NaI (Fm-3m): theory against experiment

### Thermal expansion at 300 K
| source | value | notes |
|---|---|---|
| measured | 45.5 10⁻⁶/K | 293 K |
| measured | 45 10⁻⁶/K | 295 K, compiled room-temperature measurements |
| measured | 45.1 10⁻⁶/K | 283 K |
| PET-OMAD-S (machine-learned potential) | 44.25 10⁻⁶/K | calculated |
| DFT (PBE) | 46.51 10⁻⁶/K | calculated |
| DFT-LDA | 36.38 10⁻⁶/K | calculated |
| DFT (PBEsol) | 41.79 10⁻⁶/K | calculated |

### Electronic dielectric constant
| source | value | notes |
|---|---|---|
| measured | 2.91 | NaCl type |
| measured | 3.08 | low temperature |
| measured | 3 | rock-salt |
| HSE06+D3 | 3.31 | calculated |
| DFT (PBE) | 3.329 | calculated |
| AM05 | 3.333 | calculated |
| BLYP | 3.16 | calculated |
| PBE0 | 3.13 | calculated |
| DFT (PBEsol) | 3.478 | calculated |
| PBE+D3(BJ) | 3.464 | calculated |
| r²SCAN0 | 3.05 | calculated |
| HSE06 hybrid DFT | 3.14 | calculated |
| RPBE | 3.12 | calculated |
| r²SCAN with spin-orbit coupling, by independent particles and with the shift to HSE06's gap, on the r²SCAN+rVV10 structure | 3.42 | calculated |
| r2SCAN meta-GGA | 3.16 | calculated |
| DFT-LDA | 3.632 | calculated |
| PBE+D3 | 3.43 | calculated |

### TO phonon
| source | value | notes |
|---|---|---|
| measured | 117 cm⁻¹ | infrared reflectivity oscillator fit |
| measured | 115.7 cm⁻¹ | 300 K |
| measured | 116 cm⁻¹ | NaCl type, infrared absorption |
| DFT (PBE) | 103 cm⁻¹ | calculated |
| rVV10 | 119 cm⁻¹ | calculated |
| PBE0 | 108 cm⁻¹ | calculated |
| RPBE | 85.1 cm⁻¹ | calculated |
| SCAN | 119 cm⁻¹ | calculated |
| rev-vdW-DF2 | 118 cm⁻¹ | calculated |
| B3LYP | 90.9 cm⁻¹ | calculated |
| r2SCAN meta-GGA | 116 cm⁻¹ | calculated |
| optB86b-vdW | 121 cm⁻¹ | calculated |
| HSE06 hybrid DFT | 106 cm⁻¹ | calculated |
| r²SCAN-L | 115 cm⁻¹ | calculated |
| vdW-DF3-opt2 | 122 cm⁻¹ | calculated |
| DFT-LDA | 131 cm⁻¹ | calculated |
| HSE06+D3 | 138 cm⁻¹ | calculated |

### Lattice thermal conductivity at 300 K
| source | value | notes |
|---|---|---|
| measured | 1.33 W/(m K) | thermal conductivity, NaCl structure, 298 K |
| r²SCAN+rVV10 | 2.2 W/(m K) | calculated |
| Boltzmann equation in r²SCAN+rVV10 | 2.14 W/(m K) | calculated |

### Entropy at 300 K
| source | value | notes |
|---|---|---|
| measured | 98.53 J/(mol K) | standard entropy, 298 K |
| measured | 98.5 J/(mol K) | standard entropy, 298 K |
| PET-OMAD-S (machine-learned potential) | 99.12 J/(K mol NaI) | calculated |
| DFT (PBE) | 101.1 J/(K mol NaI) | calculated |
| DFT-LDA | 93.98 J/(K mol NaI) | calculated |
| DFT (PBEsol) | 97.7 J/(K mol NaI) | calculated |